Calculated properties

C14H26CoO6 (P-1) by r2SCAN+rVV10 → maximum phonon frequency 3332 cm^-1, highest zone-centre LO frequency 3332 cm^-1, first moment of the normalized phonon density of states 1216 cm^-1, Debye temperature Θ_D based on the mean phonon frequency ⟨ω⟩ 2333 K, largest gap in the phonon spectrum 1410 cm^-1, ZPE 226.2 meV per atom
AlKP4O12 (C2/m) by r²SCAN → maximum phonon frequency 1355 cm^-1, highest zone-centre LO frequency 1340 cm^-1, first moment of the normalized phonon density of states 537 cm^-1, Debye temperature Θ_D based on the mean phonon frequency ⟨ω⟩ 1031 K, largest gap in the phonon spectrum 75 cm^-1, ZPE 99.9 meV per atom
β-MoSi2 (P6222) by r²SCAN (remark: may be too low, without LO-TO splitting) → maximum phonon frequency 459 cm^-1
Sm2Zr2O7 (Fd-3m) by r²SCAN → maximum phonon frequency 774 cm^-1, first moment of the normalized phonon density of states 320 cm^-1, Debye temperature Θ_D based on the mean phonon frequency ⟨ω⟩ 614 K, largest gap in the phonon spectrum 85 cm^-1, ZPE 59.6 meV per atom, isochoric specific heat capacity (298 K) 0.368 J/(g K); vs measured: Debye temperature = 513.3 K (from elastic constants, ultrasonic pulse-echo)